GGA-PBEsol predicts that NSc8Se7 in No. 139 (distant dopant pair) (remark: doubtful: the cell's symmetry or starting geometry may have kept it from a lower structure) has a pair association energy (negative favors association) of 0.650 eV.

r²SCAN+rVV10 predicts that Hf3Te2 (hafnium telluride) in No. 139 (at 300 kelvin) has a κ-weighted median phonon group velocity for transport along the least conductive direction of 1.1 km/s and a median phonon lifetime (heat-carrying modes, minimum-κ direction) of 230 ps.

r2SCAN meta-GGA gives the Y-Hf-Pt-Pd compound YHfPtPd in No. 216 a ΔH_f of -0.91 eV per atom.

r²SCAN+rVV10 gives GeSiAsP in P3m1 an E_exf per unit area of 16.2 meV/Å², an exfoliation energy of 47 meV atom⁻¹, an E_exf (lower-energy stacking) of 17.6 meV/Å² and a work function difference ΔΦ between the two faces of the monolayer of 0.10 eV.

r2SCAN meta-GGA predicts that hexagonal perovskite Ba3DyO9Ru2 has a number of 2p electrons per oxygen atom in filled states of 5.0 and an occupied O 2p band center relative to the valence band maximum of -3.37 eV.

M06-SX gives GaAl2N3 (gallium aluminum nitride) in No. 186 (under 4 GPa pressure) a calculated minimum direct band gap of 5.169 eV. Experimentally, GaAl2N3 (alloy, P63mc) has a band gap of 4.87 eV (film, optical transmittance and reflectance).

r2SCAN meta-GGA gives Ge2O6Pb in No. 162 a ΔH_f of -1.54 eV per atom.

r²SCAN+rVV10 with HSE06 band edges gives the point defect Sb_i in ordered Ga0.5Al0.5Sb in No. 122 (under the most favorable growth conditions for the defect) a formation energy with the Fermi level at midgap of 3.15 eV.

r2SCAN meta-GGA gives SrCu2S2 (strontium copper sulfide) in No. 70 an electron effective mass along [010] of 0.21 m0, an electron mass parallel to the a-axis of 0.24 m0 and an electron mass parallel to the c-axis of 0.26 m0.

r2SCAN meta-GGA gives YRu2P2 in I4/mmm an intraband plasma frequency of 4.31 eV, a root-mean-square Fermi velocity of 5.35 ×10⁵ m/s, a product of electrical resistivity ρ and carrier mean free path λ of 15.9 ×10⁻¹⁶ Ω m², a lowest Drude plasma frequency of 3.69 eV, an ω_p,max of 5.34 eV and a product of resistivity and electron mean free path along the most favourable axis of 11.2 ×10⁻¹⁶ Ω m².

r²SCAN+U gives LiMoO2 in R-3m a vibrational contribution to the free energy at 50 K of 64 meV atom⁻¹, a vibrational contribution to the free energy at 100 K of 62 meV atom⁻¹, a vibrational contribution to the free energy at 200 K of 54 meV atom⁻¹, a vibrational contribution to the free energy at 298 K of 39 meV atom⁻¹, a vibrational contribution to the free energy at 600 K of -45 meV atom⁻¹ and a vibrational contribution to the free energy at 1000 K of -213 meV atom⁻¹.

GGA-PBEsol predicts that Zr2SiGeO8 in I-4m2 (+2% biaxial strain in the (110) plane) has a frequency of the lowest Γ-point optical mode (negative values denote imaginary frequencies) of 125.0 1/cm, an average electronic part of the relative permittivity of 4.403 and a mean long-wavelength refractive index of 2.098.

r2SCAN meta-GGA predicts that BaPd2Si2 (barium palladium silicide) in No. 12 has a (ρλ)_max (worst transport axis) of 26.2 ×10⁻¹⁶ Ω m².

r2SCAN meta-GGA predicts that the Ba-Mg-Ag-In compound BaMg3AgIn in No. 187 (spin-orbit: if heavy) has a r2SCAN resistivity of a square wire of width 8 nm at room temperature, including any spin-orbit correction of 27.7 μΩ·cm.

HSE06 hybrid DFT predicts that Rb4Cd2PbGe (rubidium cadmium lead germanide) in No. 38 has a calculated smallest direct gap of 0.63 eV, a bandgap calculated with spin–orbit coupling (SOC) of 0.44 eV and a calculated smallest direct gap including spin–orbit coupling (SOC) of 0.57 eV.

HSE06 hybrid DFT gives Ga2InSb2 in P-3m1 a frequency of the lowest Γ-point optical mode (negative values denote imaginary frequencies) of 57.65 1/cm.